Calculated properties

(001)-oriented boron disulfide surface [P21/c, No. 14], top layer BS2, then BS2 | r2SCAN+rVV10 | γ_surf 0.13 J/m²
ScHfCu6 [Pmm2] | r2SCAN | absorption cross section per unit volume of a small sphere in water from 400 to 700 nm 19 μm²/μm³ | absorption cross section per unit volume of a small sphere in water from 700 to 1350 nm 5.8 μm²/μm³
Zr2Si2Te4Se3 [P-1, No. 2] | HSE06 | theoretical band gap 0.41 eV
SnZrSe4 [Imm2, No. 44], at 600 K | r2SCAN+rVV10 | κ_L,a 2.5 W/m-K | phonon thermal conductivity along b 1.5 W/m-K | lattice part of the thermal conductivity along c 0.45 W/m-K
K2LuCeF8 [P4/mmm, No. 123] | PBEsol | E_f -3.58 eV/atom
V4C [I41/amd] | the RPA on formation and cohesion (on r2SCAN's orbitals) | compound formation energy from RPA total energies -0.22 eV/atom
AlFeRuHf [F-43m, No. 216] | optB86b-vdW | minimum optical phonon frequency ω_min at the Γ point (imaginary modes negative) 192.7 cm⁻¹
MnNiI6 [C2/m, No. 12] | r2SCAN+U+rVV10 | magnetic moment per atom 0.30 μ_B/atom
CdAg2GeS4 [Pmn21, No. 31] | r2SCAN + spin-orbit coupling (remark: The undoped crystal's own electrons and holes change the coefficient by 10 μV/K or more up to 10¹⁸ per cm³ at 900 K, and the second set's often at heavier doping and lower temperature too. Those values hang on the gap, and on giving electrons and holes the same relaxation time. r2SCAN usually makes a gap too narrow. HSE06 gives these bands a gap of 1.75 eV) | undoped Seebeck coefficient at 600 K -658 μV K⁻¹ | undoped Seebeck coefficient at 900 K -456 μV K⁻¹
Pt2FrSe3 [R-3m, No. 166] | HSE06 | theoretical band gap 1.78 eV
ThCu2Li2Se4 [C2/m, No. 12] | HSE06 | theoretical band gap 1.54 eV
Ga4BAs5 [R3m, No. 160] | HSE06 | theoretical band gap 0.63 eV
gallium [Cmcm, No. 63], at 9 GPa | PBEsol (remark: doubtful) | cell parameter along the b axis 7.840 Å; vs expt.: Ga (Cmcm): a = 2.9, b = 8.13, c = 3.17 Å (257 K, diffraction, on the paper's own axes)
B8P4Br6 [P-1] | r2SCAN+rVV10 | electron effective mass 2.90 m_0
RuNaO2F2 [P21/c, No. 14] | r2SCAN | minimum ruthenium–oxygen bond distance d_min 1.86 Å | minimum ruthenium–fluorine bond distance d_min 1.97 Å | minimum sodium–fluorine bond distance d_min 2.17 Å
SnSrOTe [Pnma, No. 62], electron carriers | r2SCAN + spin-orbit coupling | absolute Seebeck coefficient S(T = 300 K) at doping level N = 1e+18 cm⁻³ -565 μV K⁻¹ | absolute Seebeck coefficient S(T = 300 K) at doping level N = 1e+19 cm⁻³ -368 μV K⁻¹ | absolute Seebeck coefficient S(T = 300 K) at doping level N = 1e+20 cm⁻³ -182 μV K⁻¹ | absolute Seebeck coefficient S(T = 300 K) at doping level N = 1e+21 cm⁻³ -62 μV K⁻¹